At the PBEsol+DMFT level, FeLaMg$_{2}$Ba (space group #123) ((001) biaxial strain, ε = -2%) shows an electronic heat capacity coefficient γ of 13.520 mJ/(mol K²).
According to PBEsol+DMFT, GaIrV$_{3}$Te$_{8}$ (space group #160) has an electronic heat capacity coefficient γ of 96.28 mJ/(mol K²).
At the PBEsol+DMFT level, Ni$_{2}$PdPt$_{2}$Co$_{3}$ (space group #47) (ε_[001] = +2.4%, uniaxial) shows an electronic heat capacity coefficient γ of 217.68 mJ/(mol K²).
According to PBEsol+DMFT, CoCaC (space group #129) has an electronic heat capacity coefficient γ of 3.888 mJ/(mol K²).
According to PBEsol+DMFT, a thin (111)-oriented layer of Ga$_{6}$FeY$_{2}$ (thickness ≈ 15 Å, indices referred to the ordered cell, Al substituted for the outermost Ga) (remark: doubtful: the result may have an error that comes from the set-up or the analysis) has an electronic heat capacity coefficient γ of 43.632 mJ/(mol K²).
At the PBEsol+DMFT level, Mn3Si (space group Pm-3n) (at 2 GPa) shows an electronic heat capacity coefficient γ of 32.556 mJ/(mol K²). Experimentally, Mn3Si (Fm-3m) has a Sommerfeld coefficient of 68.8 mJ/(mol K²) (roughly, at low temperatures, from the heat capacity, on a polycrystal).
According to PBEsol+DMFT, Cr$_{2}$CaB$_{6}$ (space group #71) has an electronic heat capacity coefficient γ of 10.764 mJ/(mol K²).
According to PBEsol+DMFT, WMo (space group P42/mmc) has an electronic heat capacity coefficient γ of 1.982 mJ/(mol K²).
At the PBEsol+DMFT level, CoTa$_{3}$ (space group #63) shows an electronic heat capacity coefficient γ of 14.284 mJ/(mol K²).
According to PBEsol+DMFT, Au$_{2}$V$_{4}$CN (10$\bar{1}$0) (space group #164) (5.0 Å slab) has an electronic heat capacity coefficient γ of 55.808 mJ/(mol K²).
According to PBEsol+DMFT, Cr$_{2}$YGeSi (space group #107) (remark: not the ground state) has an electronic heat capacity coefficient γ of 42.170 mJ/(mol K²).
According to PBEsol+DMFT, CoSmSb$_{2}$ (100) (space group #129) (6.4 Å slab) has an electronic heat capacity coefficient γ of 9.600 mJ/(mol K²).
According to PBEsol+DMFT, WNb$_{3}$O$_{6}$ (space group #146) has an electronic heat capacity coefficient γ of 19.37 mJ/(mol K²).
According to PBEsol+DMFT, RhCaP (space group #198) has an electronic heat capacity coefficient γ of 1.587 mJ/(mol K²).
At the PBEsol+DMFT level, CoTe (space group #194) shows an electronic heat capacity coefficient γ of 5.948 mJ/(mol K²).
According to PBEsol+DMFT, VNb$_{3}$P$_{4}$ (space group #156) has an electronic heat capacity coefficient γ of 13.128 mJ/(mol K²).